{"compound": "CdZrF6", "space_group": "R-3", "method": "HSE06", "calculated E_g (direct) [eV]": 8.52}
{"compound": "NaAs4O6Br", "space_group": "#162", "method": "HSE06", "calculated E_g (direct) [eV]": 4.46}
{"compound": "Mg5Sb2Te2", "space_group": "F-43m", "method": "HSE06", "calculated E_g (direct) [eV]": 0.37}
{"compound": "Ge2TeSe", "space_group": "#8", "method": "r2SCAN", "calculated E_g (direct) [eV]": 0.83}
{"compound": "W3Te2Br2", "space_group": "#2", "method": "HSE06", "calculated E_g (direct) [eV]": 2.08}
{"compound": "KCuZrS3", "space_group": "#63", "method": "HSE06", "calculated E_g (direct) [eV]": 1.52, "observed": "optical gap 1.4 eV (at an unstated temperature, by diffuse reflectance, on a powder)"}
{"compound": "Rb2AuP", "space_group": "#63", "method": "HSE06", "calculated E_g (direct) [eV]": 1.45, "bandgap calculated with spin–orbit coupling (SOC) [eV]": 1.38}
{"compound": "CsMgH3", "space_group": "#166", "method": "HSE06", "calculated E_g (direct) [eV]": 4.27}
{"compound": "Li5Fe2O7", "space_group": "Cc", "method": "r2SCAN+U", "calculated E_g (direct) [eV]": 0.70}
{"compound": "KBi3O4I2", "space_group": "#38", "method": "r2SCAN", "calculated E_g (direct) [eV]": 2.60}
{"compound": "PbCd5Ti7O20", "space_group": "#1", "method": "HSE06", "calculated E_g (direct) [eV]": 3.30, "bandgap calculated with spin–orbit coupling (SOC) [eV]": 2.99}
{"compound": "MnF3", "space_group": "#15", "method": "r2SCAN+U", "calculated E_g (direct) [eV]": 0.64}